DFT results

r2SCAN predicts that yttrium scandium sulfide (YSc3S4) (Cmmm) has a colour parameter L* of 85, a CIELAB red-green coordinate a* of -3, a yellowness (b*) of 44 and a C* of 44.

r2SCAN gives Na2Dy2B2TeO10 (P2_1/c) (at 300 K) a lattice thermal conductivity of 3.3 W/m·K, an isotopically pure lattice thermal conductivity of 3.3 W/m·K, a κ_ph with boundary scattering for 100 nm grains of 2.3 W/m·K, a phononic thermal diffusivity of 1.3 mm²/s, a ρc_v of 2.42 MJ/(m³ K) and an anharmonic phonon linewidth as a percentage of phonon frequency (weighted by heat capacity) of 2.5.

OFR2 predicts that TaPt2 (Cmcm) (+1.5% uniaxial strain along [100]) has a volume of 16.0 A^3/atom. When unstrained TaPt2 (Cmcm) is measured, the volume is 15.90 Å³/atom (diffraction).

r2SCAN+rVV10 gives Na2Sn3Te6 (C2/m) an average net Bader charge per Na atom of 0.83 e, an average net Bader charge per Sn atom of 0.86 e and an average net Bader charge per Te atom of -0.71 e.

r2SCAN+rVV10 gives C15H15AsMoO3Si (P-1) a principal EFG component V_zz at the Mo site of 5.66 ×10²¹ V/m², a molybdenum electric field gradient (EFG) asymmetry parameter of 0.16, a Mo quadrupolar coupling constant C_Q (absolute value) of 3.01 MHz, a highest pure quadrupole resonance frequency of molybdenum of 0.898 MHz, a principal EFG component V_zz at the Si site of 2.44 ×10²¹ V/m² and a silicon electric field gradient (EFG) asymmetry parameter of 0.21.

PBEsol gives silver aluminum fluoride (Ag5AlF8) (C2/m) a conduction-band effective mass of 0.52 m_e.

r2SCAN gives holmium rhodium germanide (HoRh2Ge2) (I4/mmm) an ε″ (interband, 0.5 eV) of 47, an ε″ (interband, 0.75 eV) of 39, an ε″ (interband, 1 eV) of 31, an ε″ (interband, 1.25 eV) of 23, an ε″ (interband, 1.5 eV) of 20 and an ε″ (interband, 2 eV) of 16.

r2SCAN gives lithium osmium oxide (Li5OsO6) (C2/m) a largest magnetic moment from the spin density integrated over an atomic sphere of 0.41 μ_B.

r2SCAN predicts that Ta4Nb7Mo intermetallic (I4/mmm) has a crystal density of 11.43 g cm⁻³, a mean distance to the closest neighbouring atom of 2.834 Å, a lattice parameter a of 4.652 Å, a unit-cell edge length c of 19.74 Å, a mean Mo–neighbor distance (8 nearest neighbors) of 2.818 Å and a mean Nb–neighbor distance (8 nearest neighbors) of 2.845 Å.

r2SCAN predicts that platinum aluminum silicide (PtAl4Si) (P4/mmm) has a volume of 17.4 A^3/atom.

r2SCAN shifted to the HSE06 gap gives Ca2MoO5 (C2) a photon energy hν at the 1 per micron onset of direct absorption of 4.54 eV, a calculated absorption threshold measured from the band-gap energy of 0.13 eV, a photon energy hν at the 10 per micron onset of direct absorption of 4.91 eV, a direct-transition absorption coefficient α(589 nm) of 0.00 per μm and an ideal solar cell efficiency η (thickness L = 0.5 μm, direct absorption) of 0.0 %.

PBEsol predicts that potassium gadolinium telluride (KGdTe2) (R-3m) (+1.5% uniaxial strain along [1-100]) has a net magnetization of 1.75 Bohr magnetons per atom.

r2SCAN predicts that a (130)-oriented surface of barium niobium oxide (Ba2Nb2O7) (Cmc2_1) (O-terminated, with O and Ba beneath) has an outward displacement of the outermost O atoms relative to the slab centre of 0.38 Å.

MACE-MPA-0 (machine-learned potential) predicts that a (10-11)-oriented surface of Ta6NbCo6 intermetallic (R-3m) (8.4 Å film) has an E_surf of 2.71 J/m^2.

r2SCAN with HSE06 band edges gives Au in contact with Cd2SeTe(110) (remark: this method failed a lab check: a barrier's change between two contacts on one III–V crystal; this method failed a lab check: a barrier's change between two nitrides or other such compounds on Si or Ge) a Φ_Bn of 0.10 eV and a Φ_Bp of 1.00 eV.

DD-RSH-CAM gives Pd on Si's site in beta-Si3N4 (P63/m) a zero-phonon line (ZPL) for electron capture at q = -1 of 4.02 eV, a luminescence peak if a centre of charge -1 captures an electron radiatively of 2.94 eV and an emission FWHM at 300 K for electron capture in charge state -1 of 0.73 eV.

r2SCAN gives orthorhombic Y2TiO5(210) surface (Pnma) (terminated by 4 O, with O beneath) an isotropic part of the surface stress tensor (positive for tension) of 2.1 N/m.

an independent-particle absorption spectrum (r2SCAN+rVV10, shifted to HSE06's gap) predicts that magnesium mercury selenide (Mg3HgSe4) (P-43m) has a photon energy at α = 1 × 10⁴ cm⁻¹ of 2.35 eV, a zero-frequency birefringence at the independent-particle level of 0.000, a spread of the absorption onset energy E_onset between polarisations of 0.00 eV, a n(0) (IPA) of 2.30, an IPA optical dielectric constant of 5.29 and a calculated offset of the absorption edge above E_g of 0.02 eV.

r2SCAN+rVV10 predicts that sodium neptunium selenide (NaNpSe2) (R-3m) has a mean Na Bader volume of 9.6 Å³, a mean Np Bader volume of 22.1 Å³ and a mean Se Bader volume of 37.5 Å³.

HSE06 gives C on O's site in Li2O (Pnma) (remark: further charges may be stable) an E(4+/2+) - E_VBM of 1.80 eV, an E_CBM - E(4+/2+) of 5.69 eV, an E(2+/0) - E_VBM of 2.39 eV, an E_CBM - E(2+/0) of 5.10 eV, an acceptor ionization energy (0/-) of 3.60 eV and an E_CBM - E(0/-) of 3.89 eV.

r2SCAN gives lanthanum nickel nitride (La2NiN) (Cmcm) a stiffness coefficient c11 of 138 GPa, a stiffness coefficient c12 of 56.8 GPa, a stiffness coefficient c13 of 51.2 GPa, a stiffness coefficient c22 of 126 GPa, a stiffness coefficient c23 of 59.2 GPa and a stiffness coefficient c33 of 137 GPa.

r2SCAN gives magnesium nickel germanide (MgNi3Ge2) (P6_3/mmc) a Ge quadrupolar coupling constant C_Q (absolute value) of 45.2 MHz and a highest pure quadrupole resonance frequency of germanium of 7.54 MHz.

r2SCAN gives LuBi2O4Cl (P4/mmm) an average frequency weighted by the Lu partial VDOS of 120 cm^-1, an average frequency weighted by the Bi partial VDOS of 117 cm^-1, an average frequency weighted by the O partial VDOS of 402 cm^-1 and an average frequency weighted by the Cl partial VDOS of 120 cm^-1.

r2SCAN predicts that HfFe4Zn intermetallic (F-43m) has a saturation magnetization of 1.23 T and an electron spin polarisation at ε_F of -63 %.

r2SCAN gives lanthanum tin oxide (LaSnO) (P4/nmm) a La 5d partial density of states at the Fermi level per eV per La atom of 0.092, a La 4f partial density of states at the Fermi level per eV per La atom of 0.026, a Sn 5s partial density of states at the Fermi level per eV per Sn atom of 0.027, a Sn 5p partial density of states at the Fermi level per eV per Sn atom of 0.42 and an O 2p partial density of states at the Fermi level per eV per O atom of 0.022.

r2SCAN+rVV10 predicts that amorphous GeO2 (remark: a learned potential made the glass) has a density ρ of 3.62 g cm⁻³.

r2SCAN+rVV10 predicts that C5H4 (I-42m) has a formation energy per atom of -0.07 eV per atom.

r2SCAN with HSE06 band edges gives Va_{Ge} in Ag2HgGeS4 (Pc) (in the growth that favours it most) (remark: further charges may be stable) an E_f(q = +2, E_F = E_VBM) of 0.24 eV, an E_f(q = 0, E_F = E_VBM) of 1.97 eV, an E_f(q = -1, E_F = E_VBM) of 3.27 eV, an E_f(q = -2, E_F = E_VBM) of 4.05 eV, an E_f(q = -3, E_F = E_VBM) of 6.37 eV and an E_f(q = -4, E_F = E_VBM) of 7.97 eV.

HSE06 predicts that BaSrAgSb (F-43m) has a calculated E_g^dir of 0.87 eV, a calculated fundamental gap including spin–orbit effects of 0.38 eV and a calculated lowest direct bandgap including spin-orbit interaction of 0.80 eV.

r2SCAN+rVV10 gives indium gallium uranium chloride (InGa2UCl8) (P2/m) an electron DOS effective mass of 18 m_e, an effective density of states for electrons at T = 300 K of 1.9e+21 cm^-3, an energy separation to the next conduction band of the same spin of 0.06 eV, an effective mass (holes) of 4.7 m_e, an in-plane effective mass of holes of 4.8 m_e and a density of states effective mass of holes of 3.8 m_e.

r2SCAN+rVV10 predicts that magnesium zinc antimonide (Mg2ZnSb6) (I4_122) has a net magnetization of 0.00 Bohr magnetons per atom.

optB86b-vdW gives Rh3Co intermetallic (Pm-3m) (remark: without LO-TO splitting) a top zone-centre optical mode of 218 cm^-1.